First-principles data

DFT-HSE06 run on AuLiCu₂ [P4/mmm, #123] finished: calculated band gap = 0.00 eV
PET-MAD-S 1.6 (machine-learned potential) run on Ba₂WAlO₆ [Fm3̄m, #225] finished: longitudinal speed of sound in a polycrystal = 6.402 km/s, transverse speed of sound in a polycrystal = 3.685 km/s, elastic Debye temperature = 526.4 K
DFT-r2SCAN run on bcc chromium finished: bulk over shear modulus = 0.88, longitudinal sound speed = 6.37 km/s, transverse sound speed = 4.28 km/s, mean sound speed = 4.68 km/s, Debye temperature = 592 K, minimum lattice thermal conductivity = 1.5 W/(m K); vs measured: longitudinal speed of sound = 6.65 km/s (isotropic), transverse speed of sound = 4.005 km/s (polycrystal, 293 K), Debye temperature = 630 K (low-temperature value)
DFT-r2SCAN run on SrAu2ZnSn [I-4m2], (101) surface, ending in Sr over Sn finished: work function = 2.65 eV
r2SCAN+rVV10 run on MgCdSeS [R3m, #160], calculated at 300 K finished: lattice thermal conductivity = 8.5 W/(m K), isotopically pure lattice thermal conductivity = 8.7 W/(m K), lattice thermal conductivity in 100 nm grains = 5.3 W/(m K), lattice thermal diffusivity = 5.6 mm²/s, isochoric heat capacity = 1.51 MJ/(m³ K), heat capacity weighted anharmonic linewidth percent of frequency = 1.5
DFT-r2SCAN run on CrNiSi [P6̄2m, #189] finished: states at the Fermi level = 0.38 per eV per atom
DFT-PBEsol run on HfAuIn [Cmcm] finished: volume = 21.0 Å³/atom
DFT-r2SCAN run on TiWP [P6̄2m, #189] finished: permittivity at 633 nm (ε1) = 20, permittivity at 633 nm (ε2) = 32
DFT-r2SCAN run on Hf₂V₃Cr [R3̄m, #166] finished: site moments (Hf) = 0.15 μB, site moments (V) = 1.01 μB, site moments (Cr) = -2.20 μB
DFT-HSE06 run on NaCrTi₂O₆ [C2/c, #15] finished: calculated least direct gap = 4.24 eV
DFT-r2SCAN run on Ba2IrAl2 [R-3m] finished: energy of formation = -0.52 eV/atom
PBEsol+DMFT run on ilmenite-type zinc metatitanate [R3̄, #148] finished: largest lasting moment of a d shell in the paramagnet = 0.019 μB, largest instantaneous moment of a d shell = 1.171 μB
PBEsol+DMFT at 600 K with a fixed double counting, paramagnetic run on vanadium ditelluride [C2/m, #12], double counting: fixed, kelvin: 600 finished: paramagnet's gap by DMFT = 0.0 eV, mass enhancement by DMFT = 2.20, electronic heat capacity coefficient γ by DMFT, per formula unit = 19.9 mJ/(mol K²), paramagnet's largest lasting local moment along one axis by DMFT = 1.20 μB, largest instantaneous local moment along one axis by DMFT = 2.19 μB
DFT-r2SCAN run on Cs₃GdSb₂O₆ [P3̄m1, #164] finished: nearest neighbours (Sb–O) = 1.94 Å, nearest neighbours (Gd–O) = 2.33 Å, nearest neighbours (Cs–O) = 3.15 Å
DFT-HSE06 run on Ca6Sb2AsP [P21/c], C on P's site finished: transition level above valence band (+1/0) = 0.24 eV, transition level below conduction band (+1/0) = 1.45 eV, transition level above valence band (0/-1) = 0.79 eV, transition level below conduction band (0/-1) = 0.91 eV
LAK run on CsMoBr₆ [R3̄m, #166] finished: net moment = 0.12 μB/atom